First-principles data

We ran r2SCAN+rVV10 on Na2OsCl6 (R-3) and found that its shortest Os–Cl distance is 2.34 Å and its shortest Na–Cl distance is 2.76 Å.
When tetragonal In (110) on rhombohedral Mo3Te4 (10-11) is calculated with r2SCAN+rVV10, the ideal work of separation (W_sep) is 0.885 J/m2, the minimum distance across the interface d_min is 2.94 Å and the Φ(In) − Φ(Mo3Te4) is -0.973 eV.
When a film of rhombohedral RbSmS2 (10-14) on SiO2 (100) [I-42d] is calculated with r2SCAN+rVV10 with HSE06 band edges (remark: 4f levels left out), the valence band offset ΔEv (positive if lower in SiO2) is 2.68 eV and the conduction band offset ΔEc (positive if lower in SiO2) is -2.06 eV.
We ran r2SCAN + SOC on valence-band holes in hexagonal CaCuP (P63/mmc) (remark: The undoped crystal's own electrons and holes change the coefficient by 10 μV/K or more up to 10¹⁹ per cm³ at 300 K, up to 10²⁰ at 600 K and up to 10²⁰ at 900 K, and the second set's often at heavier doping and lower temperature too. Those values hang on the overlap, and on giving electrons and holes the same relaxation time. r2SCAN can close a real gap. HSE06 gives these bands a gap of 0.40 eV) and found that its (S²σ/τ)_max at T = 300 K is 4.0 ×10¹⁰ W/(m K² s), its (S²σ/τ)_max at T = 600 K is 12 ×10¹⁰ W/(m K² s) and its (S²σ/τ)_max at T = 900 K is 21 ×10¹⁰ W/(m K² s).
When tetragonal TiCu4ZnAl2 (P4/mmm) is calculated with r²SCAN, the absorptive part of the interband relative permittivity at 0.5 eV is 66, the absorptive part of the interband relative permittivity at 0.75 eV is 40, the absorptive part of the interband relative permittivity at 1 eV is 29, the absorptive part of the interband relative permittivity at 1.25 eV is 30, the absorptive part of the interband relative permittivity at 1.5 eV is 30 and the absorptive part of the interband relative permittivity at 2 eV is 20.
When MnFeIrSn (Pmmm) is calculated with PBEsol+SOC, the theoretical Eg is 0.00 eV.
We ran PET-OMat-S (machine-learned potential) on rhombohedral K4CdBi2 (R-3m) and found that its lowest Γ-point phonon frequency excluding acoustic modes (imaginary reported as negative) is 19.93 cm^-1.
We ran r²SCAN on the (210) surface of Mo3Sb (Pm-3n) and found that its γ_surf is 1.91 J/m2.
When orthorhombic Ti3Nb2Mn5 (Amm2) is calculated with r²SCAN, the crystallographic density Dx is 6.70 g/cc, the cohesion energy is 4.38 eV atom⁻¹ and the electronic density of states at the Fermi level N(EF) is 0.68 per eV per atom.
When triclinic SrCa7Mn6Ti2O22 (P1) is calculated with r2SCAN+U, the shortest Ti–O distance is 1.75 Å, the shortest Mn–O distance is 1.88 Å, the shortest Ca–O distance is 2.26 Å and the shortest Sr–O distance is 2.41 Å.
We ran Boltzmann equation in PET-MAD, on a structure that the potential relaxed and DFT didn't on orthorhombic RbVTeO6 (Ima2) (temperature: 300) and found that its MLIP-BTE fraction of phonon thermal conductivity arising from intermode tunneling at 300 K is 30.57 %, its τ_4ph⁻¹/τ_tot⁻¹ for heat-carrying phonons at T = 300 K (machine-learned potential, Boltzmann equation) is 10.2 %, its κ-weighted median phonon MFP (MLIP, BTE, 300 K) is 2.4 nm, its 300 K lattice thermal conductivity (LTC) along a from the Peierls–Boltzmann equation using a machine-learned potential is 2.23 W/mK, its MLIP-based phonon thermal conductivity in the b direction at 300 K from Boltzmann transport theory is 1.63 W/mK and its MLIP-based BTE lattice thermal conductivity along c at 300 K is 1.41 W/mK.
We ran HSE on InTi2Cl8 (C2/m) and found that its theoretical Eg is 0.30 eV.
When L10 CoPt (ε = +1% along [001], all other strain components zero) is calculated with PBEsol+SOC, the magnetic moment is 1.07 μB per atom. In the lab, unstrained CoPt (P4/mmm) shows a net moment of 1.2 μB/atom.
When monoclinic Pb2VOF6 (C2/c) is calculated with HSE, the theoretical Eg is 3.96 eV.
When tetragonal TiV5Ga2 (P-4m2) is calculated with r2SCAN + SOC, the Ti orbital moment for magnetization along [1 −1 0] is 0.002 μB.
We ran r2SCAN and r2SCAN+rVV10 on orthorhombic K2CuBr3 (Pnma) and found that its maximum polar LO phonon wavenumber is 180 cm^-1.